Calculated properties

formula	space group	system	functional	average volume per atom [Å3/atom]	expt.
MnCoPtZn	#216	-	r2SCAN meta-GGA	13.5	-
TlCr₂PaO₈	#12	-	r2SCAN meta-GGA	18.3	-
ZnVO₃	#15	-	r2SCAN+U	10.8	-
LaPdP	#216	-	AM05	22.2	-
SnCd4Se5	I-4	+3% biaxial strain in the (001) plane	r2SCAN meta-GGA	30.8	-
MoB₂O₆	#31	-	r2SCAN meta-GGA	12.0	-
Na₃CaPu₂S₆	#12	-	r2SCAN meta-GGA	23.3	-
BaSn₇P₁₀	#1	-	DFT (PBEsol)	25.2	-
BiMnCl₆	#5	-	r2SCAN+U+rVV10	27.0	-
Pt₂Cu₇	#71	-	EAM (force field)	12.3	-
Sb₃AlNAs₃	#8	-	DFT (PBEsol)	23.9	-
YMg	#129	-	r2SCAN meta-GGA	28.1	YMg (Pm-3m): volume = 27.37 Å³/atom (diffraction)